Simulation summary

compound; space group; system; functional; result; observed
SiSe2; R3; -; r²SCAN; volume 29.3 Å³ per atom; SiSe2 (Ibam): volume 28.25 Å³/atom (diffraction)
UMnPN; P4/nmm, no. 129; -; r2SCAN+rVV10; formation energy -1.25 eV per atom; -
cubic perovskite CaFeO3; Pm-3m; -; r²SCAN; "density 4.54 g/cm³; energy above competing phases 32 meV/atom; cohesive energy 5.30 eV/atom; states at Fermi level 0.17 per eV per atom"; -
NaTaS2; P63/mmc; -; r²SCAN; net magnetic moment 0.00 μB per atom; -
AlB2N2P; I-4m2; -; PBEsol; bulk modulus 217 GPa; -
Ag2I3Br4; R-3m; wavelength: 288, thickness: 10; r2SCAN, from the optical spectrum; plasma energy of the free electrons 1.56 eV; -
HfZrTi2N4; P4mm, no. 99; -; r2SCAN+SOC; density of states within about 0.2 eV of the Fermi level 0.389 states/eV per atom; -
LuIrSi; Pnma, no. 62; -; r2SCAN+rVV10; "density 12.99 g/cm³; energy above competing phases -89 meV/atom; cohesive energy 6.85 eV/atom; states at Fermi level 0.28 per eV per atom"; -